Computed values

## CInTaTi (P6_3mc, #186)
DFT-PBEsol results
resistivity ρ at 300 K: 22.0 μΩ cm

## Al16La2Pt9 (Immm, #71)
DFT-r2SCAN results
worst-axis ρ_0λ: 62.1 ×10⁻¹⁶ Ω m²

## epsilon-indium(II) selenide (P-6m2, #187), +2.4% axial strain along [0001] at fixed cross-section
PET-OMAD-S+D3(BJ) (machine-learned potential) results
remark: without LO-TO splitting
maximum zone-center phonon frequency (no LO-TO splitting): 228 cm-1
expt.: unstrained InSe (P-6m2): highest zone-centre phonon 226 cm⁻¹ (Raman scattering)

## F9MnPb2Rb3 (P-3m1, #164)
DFT-HSE06 results
computed band-gap energy: 4.23 eV

## HoS3Sc (Pnma, #62)
DFT-r2SCAN results
electron effective mass along the c axis: 0.84 m_e
electron m* (∥ b): 1.2 m_e
a-axis electron effective mass: 2.0 m_e

## TiSi2 (titanium disilicide) (Cmmm, #65)
DFT-r2SCAN results
remark: doubtful: it includes the strain energy of another functional's geometry
ΔH_f: -0.41 eV per atom
expt.: TiSi2 (Fddd): formation enthalpy -171 kJ/mol (solute-solvent drop calorimetry)

## Se8Ta3V (R-3m, #166)
r2SCAN+rVV10 results
elastic stiffness constant C11: 118 GPa
elastic stiffness constant C12: 18.5 GPa
elastic stiffness constant C13: 11.7 GPa
elastic stiffness constant C33: 45.2 GPa
elastic stiffness constant C44: 7.6 GPa
elastic stiffness constant C14: 0.0 GPa

## TiSe2 (P-3m1)
r2SCAN+rVV10 results
geometric thickness of one layer (without vdW radii): 3.04 Å
monolayer strain on release from the crystal: 0.0 %
stacking period per layer in the parent crystal: 6.08 Å
shortest interlayer contact: 3.66 Å

## ScPd6Cu5 (Cmmm)
DFT-r2SCAN results
K_0: 164 GPa

## Cd3SeTe3Zn (R3m, #160), under biaxial strain of -2.25% in the (10-10) plane, other dimensions fixed
SevenNet-0 (machine-learned potential) results
strain energy E_s: 9.240 meV per atom
avg. in-plane stress (+ = tension): -2.133 GPa

## MgTiIn2 (P4/mmm), (211) surface
r2SCAN+rVV10 results
E_surf: 1.23 J/m^2

## cubic trilithium bismuthide
DFT-r2SCAN results
static relative permittivity: 25.0